Simulation summary

* PtTi2 (#139): r²SCAN lowest ω_opt(Γ) (< 0 if imaginary) 143.5 cm⁻¹, αV/3 (300 K) 9.630 ×10⁻⁶ K⁻¹, Gruneisen gamma at 300 K 2.039, isobaric heat capacity Cp at T = 300 K 71.73 J/(mol K), third-law entropy at 298.15 K 99.81 J/(mol K)
* TaTe4 (tantalum tetratelluride) (#124): PET-OMAD-S (machine-learned potential) lowest ω_opt(Γ) (< 0 if imaginary) 65.79 cm⁻¹, αV/3 (300 K) 18.26 ×10⁻⁶ K⁻¹, basal-plane linear expansion coefficient α⊥ at 300 K 26.70 ×10⁻⁶ K⁻¹, linear expansion coefficient α∥c at 300 K 1.385 ×10⁻⁶ K⁻¹, Gruneisen gamma at 300 K 1.337, isobaric heat capacity Cp at T = 300 K 124.10 J/(mol K)
* PbTe (P63/mmc): PBEsol lowest ω_opt(Γ) (< 0 if imaginary) 34.94 cm⁻¹, αV/3 (300 K) 17.39 ×10⁻⁶ K⁻¹, basal-plane linear expansion coefficient α⊥ at 300 K 19.43 ×10⁻⁶ K⁻¹, linear expansion coefficient α∥c at 300 K 13.33 ×10⁻⁶ K⁻¹, Gruneisen gamma at 300 K 1.836, isobaric heat capacity Cp at T = 300 K 50.82 J/(mol K) [observed: PbTe (Fm-3m): linear thermal expansion coefficient = 19.8 10⁻⁶/K (298 K), linear thermal expansion coefficient = 19.6 10⁻⁶/K (300 K, X-ray diffraction); PbTe (cubic, Fm-3m): linear thermal expansion coefficient = 19.8 10⁻⁶/K (300 K); PbTe (rocksalt, Fm-3m): Grüneisen parameter = 2.03 (temperature-independent value, diffraction), heat capacity = 50.2 J/(mol K) (300 K)]
* B3GaP2Sb2 (#35): PBEsol lowest ω_opt(Γ) (< 0 if imaginary) 95.71 cm⁻¹, isobaric heat capacity Cp at T = 300 K 154.24 J/(mol K), third-law entropy at 298.15 K 163.28 J/(mol K)
* 2H-AlAuO2: PBEsol lowest ω_opt(Γ) (< 0 if imaginary) 58.36 cm⁻¹, αV/3 (300 K) 6.880 ×10⁻⁶ K⁻¹, basal-plane linear expansion coefficient α⊥ at 300 K 8.255 ×10⁻⁶ K⁻¹, linear expansion coefficient α∥c at 300 K 4.130 ×10⁻⁶ K⁻¹, Gruneisen gamma at 300 K 1.400, isobaric heat capacity Cp at T = 300 K 74.72 J/(mol K)
* cubic magnesium germanide (Mg2Ge): PBEsol lowest ω_opt(Γ) (< 0 if imaginary) 217.2 cm⁻¹, αV/3 (300 K) 15.39 ×10⁻⁶ K⁻¹, Gruneisen gamma at 300 K 1.374, isobaric heat capacity Cp at T = 300 K 70.65 J/(mol K), third-law entropy at 298.15 K 88.83 J/(mol K) [observed: linear thermal expansion coefficient = 15 10⁻⁶/K (300 K, quoted from Chung et al.), Grüneisen parameter = 1.38 (high-temperature value, thermal expansion), heat capacity = 69.62 J/(mol K) (300 K), standard entropy = 20.67 cal/(mol K) (298 K)]
* Al2Ir (#47): PBEsol lowest ω_opt(Γ) (< 0 if imaginary) 70.50 cm⁻¹, αV/3 (300 K) 10.69 ×10⁻⁶ K⁻¹, Gruneisen gamma at 300 K 2.164, isobaric heat capacity Cp at T = 300 K 68.94 J/(mol K), third-law entropy at 298.15 K 85.98 J/(mol K)
* CSnTi3 (#221): PET-OMAD-S (machine-learned potential) lowest ω_opt(Γ) (< 0 if imaginary) 171.9 cm⁻¹, αV/3 (300 K) 7.738 ×10⁻⁶ K⁻¹, Gruneisen gamma at 300 K 1.459, isobaric heat capacity Cp at T = 300 K 106.30 J/(mol K), third-law entropy at 298.15 K 123.50 J/(mol K)